DFT results

BaCu8As4 in No. 87 was studied in PBEsol, where its a-axis resistivity at 300 K equals 55 micro-ohm cm and its c-axis resistivity at 300 K equals 19 micro-ohm cm.

When PdRhO2 (R-3m) is measured, the resistivity is 10 μΩ cm (in the basal plane, 300 K, ion-beam-patterned bar). PdRhO2 delafossite was studied in r2SCAN, where its a-axis resistivity at 300 K equals 9.0 micro-ohm cm and its c-axis resistivity at 300 K equals 2300 micro-ohm cm.